Calculated properties

Crystal  Symmetry  Method  Cell volume per atom [Å³ per atom]  measured
CuPt3O6  Cmmm  r2SCAN+U  11.2  -
orthorhombic Fe3Ni3Pt2  Pmmm  r2SCAN meta-GGA  12.4  -
V3B2  P4/mbm  SevenNet-l3i5 (machine-learned potential)  9.9  volume 10.02 Å³/atom (diffraction)
tetragonal Cs3Au2Cl2Br3  I4/mmm  rMS-RPBEl  42.4  -
tetragonal Heusler Rh2FeSb  -  r2SCAN meta-GGA  14.9  -
monoclinic C15H9BrCl2O  P21  r2SCAN+rVV10  11.8  -
monoclinic Ti5Sn2  C2/m  r2SCAN meta-GGA  18.2  -
tetragonal TbCd2Sn  P4/mmm  r2SCAN+rVV10  23.3  -
orthorhombic NbV3Se2S6  Pmm2  r2SCAN+rVV10  19.1  -
orthorhombic RaAu2Cl6  Immm  HSE06 hybrid DFT  29.3  -
K3Ho2ScTe6  C2/m  r2SCAN+rVV10  33.7  -
orthorhombic LaSi  Cmcm  r2SCAN meta-GGA  25.9  LaSi (Pnma): volume 25.16 Å³/atom (diffraction)